Calculated properties

Formula, Space group, Theory, Result, measured
SrAlSi, P-6m2, DFT (r2SCAN), superconducting gap 0.74 meV; gap spread 62 %; London penetration depth 65 nm; coherence length 100 nm; Sommerfeld coefficient with phonon enhancement 4.8 mJ/(K² mol of formula units); states of both spins at Fermi level 0.39 per eV per atom, SrAlSi (phase not stated): Sommerfeld coefficient 5.4 mJ/(mol K²)
hexagonal hafnium (Hf), No. 194, DFT (r2SCAN), superconducting gap 0.65 meV; gap spread 30 %; London penetration depth 60 nm; coherence length 74 nm; Sommerfeld coefficient with phonon enhancement 4.3 mJ/(K² mol of formula units); states of both spins at Fermi level 1.01 per eV per atom, "Hf (α, A3, P63/mmc): Sommerfeld coefficient 2.21 mJ/(mol K²)"
C40 tantalum disilicide, -, PBEsol + SOC, superconducting gap 0.067 meV; London penetration depth 67 nm; coherence length 970 nm; Sommerfeld coefficient with phonon enhancement 3.5 mJ/(K² mol of formula units); states of both spins at Fermi level 0.36 per eV per atom; plasma energy 3.5 eV, "Sommerfeld coefficient 3.21 mJ/(mol K²) (low-temperature specific heat), plasma energy 3.45 eV (optical)"
tetragonal YC2, I4/mmm, DFT (r2SCAN), superconducting gap 0.48 meV; gap spread 22 %; London penetration depth 35 nm; coherence length 290 nm; Sommerfeld coefficient with phonon enhancement 2.7 mJ/(K² mol of formula units); states of both spins at Fermi level 0.25 per eV per atom, Sommerfeld coefficient 2.79 mJ/(mol K²) (by heat capacity)
La3Pd4Ge4, Immm, DFT (r2SCAN), superconducting gap 0.69 meV; gap spread 54 %; London penetration depth 78 nm; coherence length 62 nm; Sommerfeld coefficient with phonon enhancement 33 mJ/(K² mol of formula units); states of both spins at Fermi level 0.70 per eV per atom, "Sommerfeld coefficient 27 mJ/(mol K²) (below 5 K, by relaxation calorimetry, on a polycrystal)"
tetragonal La2Ni2In, No. 127, DFT (r2SCAN), superconducting gap 0.41 meV; gap spread 25 %; London penetration depth 70 nm; coherence length 120 nm; Sommerfeld coefficient with phonon enhancement 14 mJ/(K² mol of formula units); states of both spins at Fermi level 0.69 per eV per atom, "Sommerfeld coefficient 13 mJ/(mol K²) (from 1 to 4 K, from the heat capacity, on single crystals)"
orthorhombic dimolybdenum carbide (Mo2C), No. 58, DFT (r2SCAN), superconducting gap 1.2 meV; gap spread 36 %; London penetration depth 43 nm; coherence length 53 nm; Sommerfeld coefficient with phonon enhancement 7.1 mJ/(K² mol of formula units); states of both spins at Fermi level 0.57 per eV per atom, "Mo2C (Pbcn): Sommerfeld coefficient 5.61 mJ/(mol K²) (at a low temperature, from the heat capacity, on a polycrystal)"
Ca3Ir4Ge4, I-43m, DFT (r2SCAN), superconducting gap 0.79 meV; gap spread 21 %; London penetration depth 120 nm; coherence length 31 nm; Sommerfeld coefficient with phonon enhancement 35 mJ/(K² mol of formula units); states of both spins at Fermi level 0.75 per eV per atom, "Sommerfeld coefficient 25 mJ/(mol K²) (roughly, at low temperatures, from the heat capacity, on a polycrystal)"
Nb2AlC MAX phase, -, DFT (r2SCAN), superconducting gap 0.021 meV; London penetration depth 48 nm; coherence length 4300 nm; Sommerfeld coefficient with phonon enhancement 4.9 mJ/(K² mol of formula units); states of both spins at Fermi level 0.39 per eV per atom; plasma energy 4.8 eV, "Sommerfeld coefficient 6 mJ/(mol K²) (MAX phase, low-temperature heat capacity)"
tetragonal niobium diboride (NbB2), No. 141, DFT (r2SCAN), superconducting gap 1.4 meV; gap spread 29 %; London penetration depth 31 nm; coherence length 74 nm; Sommerfeld coefficient with phonon enhancement 3.9 mJ/(K² mol of formula units); states of both spins at Fermi level 0.33 per eV per atom, "NbB2 (P6/mmm): Sommerfeld coefficient 2.22 mJ/(mol K²) (roughly, below 10 K, by relaxation calorimetry, on a polycrystal)"